{"compound": "MnNiRhIn", "space_group": "F-43m", "method": "DFT (r2SCAN)", "bulk modulus K [GPa]": 159}
{"compound": "BaRh2Sn", "space_group": "P63/mmc", "system": "-2% biaxial strain in the (10-10) plane", "method": "DFT (r2SCAN)", "N(E) within ~0.2 eV of E_F [states/eV per atom]": 0.614, "strain-induced change in total energy [meV per atom]": 7.388, "average in-plane stress (σ_xx + σ_yy)/2 (tensile > 0) [GPa]": -2.473}
{"compound": "LiLa2HO3", "space_group": "Immm", "system": "electrons", "method": "r2SCAN with spin–orbit coupling", "thermopower S with 1e+18 carriers/cm³ at 600 K [μV K⁻¹]": -607, "thermopower S with 1e+19 carriers/cm³ at 600 K [μV K⁻¹]": -409, "thermopower S with 1e+20 carriers/cm³ at 600 K [μV K⁻¹]": -217, "thermopower S with 1e+21 carriers/cm³ at 600 K [μV K⁻¹]": -55}
{"compound": "Ti-Nb-Pd compound Ti₃NbPd₂", "space_group": "P4/mmm", "method": "DFT (r2SCAN)", "ρ_0λ within the basal plane [10⁻¹⁶ Ω m²]": 7.064, "product of resistivity and electron mean free path along the c direction [10⁻¹⁶ Ω m²]": 14.38, "polycrystalline Poisson's ratio ν (Hill average)": 0.399}
{"compound": "ruthenium niobium sulfide (RuNb₄S₈)", "space_group": "P6₃/mmc", "method": "DFT (r2SCAN)", "L*": 67, "CIELAB a*": -4, "b* coordinate in CIELAB colour space": -2, "chroma in the CIE L*a*b* colour space": 4}
{"compound": "NbS2Cl2", "space_group": "C2/m", "experiment": "a = 6.278, b = 11.091, c = 6.693 Å (crystal structure determination, on the paper's own axes)", "method": "PBE+D3", "a-axis lattice constant [angstrom]": 6.219, "b-axis length [angstrom]": 11.087, "cell parameter along the c axis [angstrom]": 6.627, "unit cell parameter beta [deg]": 110.89}
{"compound": "rock-salt SrSe", "system": "-2.4% biaxial strain in the (001) plane", "experiment": "unstrained SrSe (NaCl structure, Fm-3m): band gap = 3.81 eV (2 K, indirect, X-Gamma)", "method": "PBEsol+D3", "calculated bandgap energy [eV]": 2.02}
{"compound": "Sc2ZrPd3", "space_group": "Cmmm", "method": "DFT (r2SCAN)", "Bader partial charge averaged over Sc sites [e]": 1.60, "Bader partial charge averaged over Zr sites [e]": 1.57, "Bader partial charge averaged over Pd sites [e]": -1.59}
{"compound": "scandium titanium oxide (Sc₂Ti₂O₇)", "space_group": "C2/m", "method": "r2SCAN, harmonic", "upper limit of the r2SCAN phonon spectrum [cm⁻¹]": 995, "r2SCAN frequency of the softest cell-doubling mode (imaginary shown as negative) [cm⁻¹]": 75, "ω_upper/ω_lower of the lowest phonon gap (r2SCAN, 1 if none)": 1.02, "volumetric heat capacity at 298 K in the harmonic approximation (r2SCAN) [MJ/(m³·K)]": 2.343}
{"compound": "TiTaAlN", "space_group": "P-6m2", "system": "(11-20) surface, 7.5 Å film", "method": "GAM", "N(E) within ~0.2 eV of E_F [states/eV per atom]": 0.704}
{"compound": "tin oxide (SnO)", "space_group": "Pca2₁", "experiment": "SnO (P4/nmm): volume = 17.46 Å³/atom (diffraction)", "method": "rVV10", "volume per atom [Å³/atom]": 20.2}
{"compound": "Fe-Pt-Cu compound Fe₃Pt₄Cu₂", "space_group": "C2/m", "method": "DFT (r2SCAN)", "Fe 3d partial density of states at the Fermi level per eV per Fe atom": 0.51, "Pt 5d partial density of states at the Fermi level per eV per Pt atom": 0.23, "Cu 3d partial density of states at the Fermi level per eV per Cu atom": 0.11}